Experiments find that PbPd3 (cubic (fcc), Pm-3m, 4 atoms per cell) has a cell volume of 65.16 Å³.

Experiments find that S (P2/c, 32 atoms per cell, diffraction) has a cell volume of 823 Å³.

Experiments find that FeS (troilite, P-62c, 24 atoms per cell) has a cell volume of 360.9 Å³.

Experiment gives Nb3NiS6 (P6322, Z = 2, single crystal, 294 K, synchrotron single-crystal X-ray diffraction) a cell volume of 339.3 Å³.

Experiment gives H2C3S2 (P21/c, 28 atoms per cell, 290 K, diffraction) a cell volume of 402.5 Å³.

Experiments find that CdC6O4N2H2 (P21/c, 60 atoms per cell, 292 K, diffraction) has a cell volume of 675.7 Å³.

Experiments find that Sr2CoGe2O7 (P-421m, 24 atoms per cell, 295 K, powder XRD) has a cell volume of 355.4 Å³.

Experiment gives SiC (hexagonal, P63mc, Z = 6, 300 K) a cell volume of 124.7 Å³.